Simulation summary

According to r2SCAN, the Mössbauer hyperfine parameters of 193Ir in CaZr$_{2}$IrO$_{8}$ (Cmmm, orthorhombic) has an isomer shift against Ir metal (Ir) of 0.67 mm/s.
According to MS-B86bl, WC-type molybdenum mononitride (P-6m2, hexagonal) has a density of states within about 0.2 eV of the Fermi level of 0.533 states/eV per atom and a mean Fermi velocity of 6.509 10⁵ m/s.
At the PBEsol level, ordered CdBe$_{2}$Se$_{1.5}$Te$_{1.5}$ (P3m1, trigonal) shows an electron effective mass of 0.16 m_e.
According to HSE06, Cs$_{4}$AuICl$_{2}$ (I4/mmm, tetragonal) has a calculated least direct gap of 3.91 eV, a calculated band gap with spin-orbit coupling of 3.68 eV and a calculated least direct gap with spin-orbit coupling of 3.68 eV.
At the r2SCAN level, La$_{2}$AgZn$_{16}$ (R3m, rhombohedral) shows a mean interband ε2 from 800 to 2500 nm of 52.
According to r2SCAN, LiGa(NH2)4 (P21) (remark: signs depend on the cell's orientation) has a second-harmonic coefficient (d16) of 1.07 pm/V, a second-harmonic coefficient (d22) of 0.55 pm/V, a second-harmonic coefficient (d14) of 0.15 pm/V and a second-harmonic coefficient (d23) of 0.02 pm/V.
At the r2SCAN shifted to the HSE06 gap level, TiVRhIn (F-43m, cubic) shows a direct absorption at 589 nm of 16 per μm and an efficiency of an ideal solar cell 0.5 μm thick by direct absorption of 15.1 %.
At the r2SCAN+U level, MnTiF6 (Fm-3m) (remark: has imaginary modes) shows a most imaginary phonon frequency of -34 cm-1, a highest phonon frequency of 706 cm-1 and a highest longitudinal phonon frequency at gamma of 703 cm-1.
At the r2SCAN level, MgAlH$_{5}$ (C222$_{1}$, orthorhombic) shows an electron effective mass of 0.48 m_e.
According to r2SCAN+rVV10, spinel Lu$_{2}$CdSe$_{4}$ has an electrons per atom (filled shells, Lu 5d) of 1.8, an electrons per atom (filled shells, Lu 4f) of 14, a band centre from the valence band top (filled shells, Lu 4f) of -4.23 eV, an electrons per atom (filled shells, Cd 4d) of 10, a band centre from the valence band top (filled shells, Cd 4d) of -8.10 eV and an electrons per atom (filled shells, Se 4p) of 4.8.
According to r2SCAN, Ca(HF$_{2}$)$_{2}$ (calcium hydrogen difluoride) (Fddd, orthorhombic) has a mean Bader basin volume (Ca) of 11.3 Å³, a mean Bader basin volume (H) of 0.8 Å³ and a mean Bader basin volume (F) of 15.2 Å³.
At the r2SCAN level, SrBi$_{6}$V$_{4}$O$_{20}$ (P-1, triclinic) shows a density of 6.70 g/cm³, an energy above competing phases of -16 meV/atom and a cohesive energy of 5.04 eV/atom.
At the r2SCAN level, a (110) slab of KInP$_{2}$O$_{7}$ (potassium indium diphosphate) (P2$_{1}$/c, monoclinic) (outermost layer O, subsurface a half-occupied layer of K$_{2}$O$_{2}$ and K) shows a calculated gap at face of 3.72 eV.
According to r2SCAN, AuZr$_{2}$O$_{2}$ (I4/mmm, tetragonal) has a resistivity times mean free path along worst axis of 33.7 ×10⁻¹⁶ Ω m².
According to MACE-MPA-0 (machine-learned potential), RhSn2 (Fddd) has a volume of 20.4 Å³/atom. In the lab, RhSn2 (I4/mcm) shows a volume of 19.25 Å³/atom (diffraction).
According to r2SCAN+rVV10, hexagonal BN (0001) on an orthorhombic ThS$_{2}$ (001) substrate has a work of separation of 0.413 J/m², a shortest distance across of 3.15 Å and an interface dipole of -0.792 eV.
At the r2SCAN level, CaYIn$_{2}$ (P4/mmm, tetragonal) shows a colour CIELAB (L*) of 83, a colour CIELAB (a*) of -2, a colour CIELAB (b*) of -2 and a colour CIELAB (C*) of 3.
At the PBEsol level, Ca$_{3}$Ga$_{2}$P$_{4}$ (C2/c, monoclinic) shows a formation energy of -0.90 eV/atom.
At the RPA+ on HSE06's orbitals level, interstitial silver (Ag$_{i}$) diffusion in GeO$_{2}$ (germanium dioxide) (rutile, +1 charge state) (remark: this method missed its lab check) shows a migration barrier (along [0 0 1]) of 0.17 eV.
According to r2SCAN, NaAgN$_{2}$O$_{4}$ (Fdd2, orthorhombic) has a calculated smallest direct gap of 2.404 eV.
At the r2SCAN+D3 level, SmRh2 (Fd-3m) shows a lattice constant a of 7.516 Å. When SmRh2 (Fd-3m) is measured, a = 7.505 Å (diffraction).
According to r2SCAN, ScTaNb4 (P-1) has an interband ε2 (0.5 eV) of 119, an interband ε2 (0.75 eV) of 74, an interband ε2 (1 eV) of 54, an interband ε2 (1.25 eV) of 40, an interband ε2 (1.5 eV) of 33 and an interband ε2 (2 eV) of 18.
At the r2SCAN level, BaCaBiBr (R-3m, rhombohedral) ([1-100] axis strained uniaxially by -1.5%) shows a volume of 39.7 Å³/atom.
According to r2SCAN, Gd$_{4}$Hf$_{3}$O$_{12}$ (P-1, triclinic) has a nearest neighbours (Hf–O) of 2.06 Å and a nearest neighbours (Gd–O) of 2.21 Å.